Q: What volume of the unit cell has been measured for C9H4Cl3IO (P-1, Z = 2, 296 K, diffraction)?
A: 567 Å³.

Q: What volume of the unit cell has been measured for LiCoO2 (alpha-NaFeO2 type, R-3m, hexagonal axes, Z = 3)?
A: 97 Å³.

Task: give the experimental result for Cs2Sn2O3 (Pnma, Z = 4, diffraction).
Answer: volume of the unit cell 746 Å³

Task: give the experimental result for Ta6Ni16Si7 (G phase, Mg6Mn23 type, Fm-3m, 116 atoms per cell).
Answer: volume of the unit cell 1410 Å³

Q: What volume of the unit cell has been measured for GeFe2O4 (spinel, Fd-3m, Z = 8)?
A: 595 Å³.

Task: give the experimental result for ZrMn2 (C14, P63/mmc, 12 atoms per cell).
Answer: volume of the unit cell 181 Å³

Task: give the experimental result for YCuSeO (P4/nmm, Z = 2).
Answer: volume of the unit cell 132 Å³

Task: give the experimental result for RbCO2N5 (Cc, Z = 4, 100 K, diffraction).
Answer: volume of the unit cell 532 Å³